{"compound": "TiN", "space_group": "P63/mmc", "method": "r2SCAN, harmonic, at constant volume", "r2SCAN harmonic phonon heat capacity at 298 K [J/(mol K)]": 36.6, "observed": "TiN (Fm-3m): heat capacity 36.2 J/(mol K)"}
{"compound": "Sc4Se3S", "space_group": "Pm-3m, no. 221", "method": "PBEsol", "mean linear thermal expansivity at 300 K [×10⁻⁶ K⁻¹]": 14.85, "Grüneisen constant γ at 300 K": 2.059, "isobaric heat capacity at 300 K [J/(mol K)]": 195.12, "entropy S at T = 298.15 K [J/(mol K)]": 263.36}
{"compound": "Y3Ru", "space_group": "Pnma", "method": "PBEsol, quasi-harmonic to first order, at constant pressure, with the electrons' part, if any", "isobaric heat capacity Cp at 300 K (PBEsol) [J/(mol K)]": 100.4}
{"compound": "potassium sodium aluminum selenide KNaAl2Se4", "space_group": "I422, no. 97", "system": "element: Na", "method": "r2SCAN+rVV10, harmonic", "first phonon band gap edge ratio from r2SCAN (upper/lower, 1 when there is no gap)": 1.37, "zero-point energy (r2SCAN) [meV/atom]": 32.2, "lattice vibrational entropy (r2SCAN, T = 298 K) [J/(mol K)]": 288.0, "Na phonon band center from r2SCAN [cm-1]": 83, "average force constant of the Na atoms from the r2SCAN meta-GGA [N/m]": 13}
{"compound": "ZrTiB4", "space_group": "P6/mmm", "method": "r2SCAN, harmonic, at constant volume", "r2SCAN harmonic phonon heat capacity at 298 K [J/(mol K)]": 91.2}
{"compound": "pyrite-type ruthenium disulphide (RuS2)", "space_group": "Pa-3, no. 205", "method": "PET-OMAD-S (machine-learned potential)", "frequency of the lowest Γ-point optical mode (negative values denote imaginary frequencies) [cm-1]": 170.7, "mean linear thermal expansivity at 300 K [×10⁻⁶ K⁻¹]": 6.721, "Grüneisen constant γ at 300 K": 1.472, "isobaric heat capacity at 300 K [J/(mol K)]": 63.18, "entropy S at T = 298.15 K [J/(mol K)]": 58.05, "observed": "heat capacity 60.81 J/(mol K) (powder, 298.15 K, adiabatic calorimetry), standard entropy 56.04 J/(mol K) (powder, 298.15 K, adiabatic calorimetry)"}
{"compound": "rubidium bismuth fluoride RbBiF4", "space_group": "R-3m, no. 166", "system": "temperature: 300", "method": "self-consistent phonons (a learned potential corrected by r2SCAN, on DFT's structure as the potential relaxed it when warm)", "SCPH phonon free energy at 300 K using a machine-learned potential corrected to r2SCAN [meV/atom]": -24.6, "SCPH vibrational entropy S_vib at 300 K (r2SCAN-corrected potential) [J/(mol K)]": 206.4, "dynamical stabilization temperature (SCPH, r2SCAN-corrected potential) [K]": 0.0}
{"compound": "sodium mercury thallium antimonide Na4HgTlSb", "space_group": "R3m, no. 160", "method": "PET-OMAD, harmonic (on a structure that the potential relaxed and DFT didn't)", "upper-to-lower edge frequency ratio of the lowest phonon band gap (machine-learning potential, 1 if no gap)": 1.1, "zero-point vibrational energy (ZPVE) from a machine-learning interatomic potential [meV/atom]": 18.1, "S_vib (298 K, MLIP) [J/(mol K)]": 339.5, "harmonic heat capacity at 298 K by a learned potential [J/(mol K)]": 170.8}
{"compound": "L12 TaRh3", "space_group": "Pm-3m", "method": "PBEsol", "frequency of the lowest Γ-point optical mode (negative values denote imaginary frequencies) [cm-1]": 131.8, "mean linear thermal expansivity at 300 K [×10⁻⁶ K⁻¹]": 7.094, "Grüneisen constant γ at 300 K": 2.246, "isobaric heat capacity at 300 K [J/(mol K)]": 96.96, "entropy S at T = 298.15 K [J/(mol K)]": 127.20}
{"compound": "BaLa2PtO5", "space_group": "P4/mbm", "system": "element: Ba", "method": "r2SCAN, harmonic, at constant volume", "r2SCAN harmonic phonon heat capacity at 298 K [J/(mol K)]": 191.7}
{"compound": "rutile germania (GeO2)", "space_group": "P42/mnm, no. 136", "system": "under 12 GPa pressure", "method": "PET-OMAD-S (machine-learned potential)", "entropy S at T = 298.15 K [J/(mol K)]": 40.74, "observed": "GeO2 (tetragonal, P42/mnm) at ambient pressure: standard entropy 9.5 cal/(mol K) (298 K)"}
{"compound": "zirconium(IV) sulfate (Zr(SO4)2)", "space_group": "P-3m1, no. 164", "method": "a learned potential, harmonic, on a structure that the potential relaxed and DFT didn't", "upper-to-lower edge frequency ratio of the lowest phonon band gap (machine-learning potential, 1 if no gap)": 1.09, "zero-point vibrational energy (ZPVE) from a machine-learning interatomic potential [meV/atom]": 98.1, "S_vib (298 K, MLIP) [J/(mol K)]": 188, "observed": "Zr(SO4)2 (Pnma): standard entropy 133.05 J/(mol K) (298.15 K)"}
{"compound": "silver aluminium telluride (AgAlTe2)", "space_group": "I-42d, no. 122", "method": "PBEsol, harmonic", "upper-to-lower edge frequency ratio of the lowest phonon band gap (PBEsol, 1 if no gap)": 1.89, "harmonic ZPVE at the GGA-PBEsol level [meV/atom]": 26.7, "vibrational contribution to the entropy at T = 298 K from DFT-PBEsol [J/(mol K)]": 166.0, "constant-volume heat capacity at 298 K (PBEsol, harmonic approximation) [J/(mol K)]": 94.4}
{"compound": "cadmium zinc selenide Cd3ZnSe4", "space_group": "I-42m, no. 121", "method": "r2SCAN+rVV10, harmonic, at constant volume", "r2SCAN harmonic phonon heat capacity at 298 K [J/(mol K)]": 191.2}
{"compound": "lanthanum chromium fluoride LaCrF6", "space_group": "R-3, no. 148", "method": "harmonic phonons (r2SCAN+U, with PBEsol+U's Born charges)", "high-to-low edge ratio of the lowest vibrational band gap in r2SCAN with a Hubbard U correction (1 if no gap exists)": 1.08, "r2SCAN+U ZPE [meV/atom]": 54.3, "vibrational entropy at 298 K (r2SCAN+U) [J/(mol K)]": 184.8, "harmonic lattice specific heat at T = 298 K at the r²SCAN+U level [J/(mol K)]": 165.6}
{"compound": "Tl2Ba2O3", "space_group": "I213", "method": "PBEsol, harmonic, at constant volume", "constant-volume heat capacity at 298 K (PBEsol, harmonic approximation) [J/(mol K)]": 163.1}